Computed values

- GeAsSe (space group Pnna): r2SCAN+rVV10 volume 25.7 Å³/atom; vs experiment: volume = 24.94 Å³/atom (diffraction)
- CuSe3S6 (space group C2): DFT (PBE) volume 36.5 Å³/atom